DFT results

Q: What does r2SCAN meta-GGA give for Cr substituting for W in TiWCo3Al3 (space group P-4m2) (1 in 4)?
A: The lattice constant a is 3.743 Å, the lattice constant c is 7.691 Å, the mean distance from the doped site to its 12 nearest neighbours is 2.640 Å and the change in volume per atom is -0.825 %.

Q: What does r2SCAN meta-GGA give for Be2Zn3SSe4 (space group R3m) (at 4 GPa)?
A: The lattice constant a is 3.760 Å, the lattice constant c is 46.38 Å, the density is 4.933 g/cm³, the mean distance to the nearest neighbour is 2.264 Å, the shortest distance from Be to its first shell of neighbours is 2.187 Å and the longest distance from Be to its first shell of neighbours is 2.273 Å.

Task: estimate the revPBE+D3 result for CoP (space group Pnma).
Answer: lattice constant a 4.977 Å, lattice constant b 3.203 Å and lattice constant c 5.439 Å
Measurements on it find a = 5.076, b = 3.281, c = 5.599 Å (diffraction, on the paper's own axes).

Q: What does r2SCAN meta-GGA give for ZrHf2O (space group Cmmm)?
A: The lattice constant a is 4.936 Å, the lattice constant b is 8.878 Å, the lattice constant c is 3.163 Å, the density is 11.12 g/cm³, the mean distance to the nearest neighbour is 2.265 Å and the mean distance from Hf to its 2 nearest neighbours is 2.198 Å.

Q: What does r2SCAN0 give for half-Heusler LaPdBi?
A: The lattice constant a is 6.899 Å.
Measurements on it find a = 6.82 Å.

Q: What does r2SCAN meta-GGA give for Na substituting for Ca (site 2 of 3) in SrCa5Mg4 (space group P4/mmm) (1 in 20)?
A: The lattice constant a is 3.983 Å, the lattice constant c is 21.95 Å, the mean distance from the doped site to its 4 nearest neighbours is 3.399 Å and the change in volume per atom is -0.276 %.

Q: What does HSE06+D3 give for Al6Se5S (space group P3m1) ((0001)-plane biaxial strain: -3%)?
A: The lattice constant a is 3.592 Å, the lattice constant c is 25.35 Å, the density is 3.451 g/cm³, the mean distance to the nearest neighbour is 2.387 Å, the shortest distance from Se to its first shell of neighbours is 2.401 Å and the longest distance from Se to its first shell of neighbours is 2.401 Å.

Task: estimate the r2SCAN meta-GGA result for Cu3Ti (space group Pmmn).
Answer: lattice constant a 4.270 Å, lattice constant b 5.387 Å, lattice constant c 4.383 Å, density 7.858 g/cm³, mean distance to the nearest neighbour 2.517 Å and mean distance from Ti to its 12 nearest neighbours 2.620 Å

Q: What does r2SCAN meta-GGA give for a Hg_Au center in CsAuTe2Se (space group C2/c) (1/6 substitution)?
A: The lattice constant a is 7.056 Å, the lattice constant b is 13.32 Å, the lattice constant c is 8.459 Å, the mean distance from the doped site to its 2 nearest neighbours is 2.687 Å and the change in volume per atom is 3.054 %.

Task: estimate the r2SCAN meta-GGA result for B11 TiAu.
Answer: lattice constant a 3.332 Å and lattice constant c 6.097 Å
When TiAu (P4/nmm) is measured, a = 3.33 Å (TiCu type (B11), room-temperature phase).

Q: What does revPBE give for Cr3B4 (space group Immm)?
A: The lattice constant a is 2.951 Å, the lattice constant b is 2.933 Å and the lattice constant c is 13.070 Å.
When Cr3B4 (Immm) is measured, a = 2.949, b = 2.992 Å (powder, X-ray diffraction, on the paper's own axes).

Q: What does r2SCAN meta-GGA give for Pd2Pt7AuAg (space group Cm) ((010)-plane biaxial strain: -0.5%)?
A: The lattice constant a is 14.33 Å, the lattice constant b is 3.944 Å, the lattice constant c is 6.243 Å, the density is 18.29 g/cm³, the mean distance to the nearest neighbour is 2.756 Å and the shortest distance from Pt to its first shell of neighbours is 2.747 Å.

Task: estimate the LAK result for La2O2(SO4) (space group C2/c).
Answer: lattice constant a 14.503 Å, lattice constant b 4.315 Å, lattice constant c 8.447 Å and cell angle β 107.05 degrees
Experimentally, La2O2(SO4) (C2/c) has a = 14.349, b = 4.285, c = 8.386 Å (powder, neutron and X-ray diffraction, on the paper's own axes).

Task: estimate the r2SCAN meta-GGA result for PdAu6In2 (space group C2/m).
Answer: lattice constant a 9.676 Å, lattice constant b 4.154 Å, lattice constant c 8.672 Å, density 15.61 g/cm³, mean distance to the nearest neighbour 2.860 Å and β of the conventional cell 112.2 °

Q: What does DFT (PBEsol) give for a Ga_Co center in Mg2FeCo3 (space group R-3m) (1/12 substitution)?
A: The lattice constant a is 4.832 Å, the lattice constant c is 11.61 Å, the mean distance from the doped site to its 6 nearest neighbours is 2.435 Å and the change in volume per atom is 1.590 %.

Task: estimate the r2SCAN meta-GGA result for In3AlNAs3 (space group P3m1).
Answer: lattice constant a 4.042 Å, lattice constant c 13.33 Å, density 5.372 g/cm³, mean distance to the nearest neighbour 2.403 Å and longest distance from In to its first shell of neighbours 2.656 Å

Q: What does r2SCAN meta-GGA give for In3P2As (space group P-3m1) ([0001] axis strained uniaxially by -0.5%)?
A: The lattice constant a is 3.926 Å, the lattice constant c is 9.633 Å, the density is 6.216 g/cm³, the mean distance to the nearest neighbour is 2.757 Å, the shortest distance from P to its first shell of neighbours is 2.735 Å and the longest distance from P to its first shell of neighbours is 2.763 Å.

Q: What does r2SCAN meta-GGA give for Y3Ge7 (space group Cmmm) ((001)-plane biaxial strain: +3.6%)?
A: The lattice constant a is 4.150 Å, the lattice constant b is 25.91 Å, the lattice constant c is 3.994 Å, the density is 5.997 g/cm³, the mean distance to the nearest neighbour is 2.856 Å and the shortest distance from Ge to its first shell of neighbours is 2.595 Å.

Task: estimate the r2SCAN meta-GGA result for NaBaSF (space group P4/nmm) ([001] axis strained uniaxially by +2.4%).
Answer: lattice constant a 4.288 Å, lattice constant c 9.916 Å, density 3.850 g/cm³, mean distance to the nearest neighbour 2.710 Å, shortest distance from Ba to its first shell of neighbours 2.647 Å and longest distance from Ba to its first shell of neighbours 2.647 Å

Task: estimate the r2SCAN meta-GGA result for In3Al2N2P3 (space group R3m).
Answer: lattice constant a 3.790 Å, lattice constant c 46.46 Å, density 4.476 g/cm³, mean distance to the nearest neighbour 2.215 Å, shortest distance from In to its first shell of neighbours 2.158 Å and longest distance from In to its first shell of neighbours 2.559 Å

Task: estimate the HSE06 hybrid DFT result for Fr3YLu2S6 (space group C2/m) (at 1 GPa).
Answer: lattice constant a 6.979 Å, lattice constant b 12.09 Å, lattice constant c 8.432 Å, density 6.317 g/cm³, mean distance to the nearest neighbour 2.916 Å and shortest distance from Y to its first shell of neighbours 2.758 Å

Task: estimate the HSE06 hybrid DFT result for K2Li2SeTe (space group P4mm).
Answer: lattice constant a 4.661 Å, lattice constant c 7.509 Å, density 3.040 g/cm³, mean distance to the nearest neighbour 2.947 Å and mean distance from Se to its 4 nearest neighbours 2.697 Å

Task: estimate the r2SCAN meta-GGA result for Ta3Nb5P8 (space group P1).
Answer: lattice constant a 4.715 Å, lattice constant b 6.180 Å and lattice constant c 9.430 Å

Task: estimate the DFT (PBEsol) result for Fe5CoSi2 (space group P-4m2).
Answer: lattice constant a 3.907 Å, lattice constant c 5.527 Å, density 7.761 g/cm³ and mean distance to the nearest neighbour 2.386 Å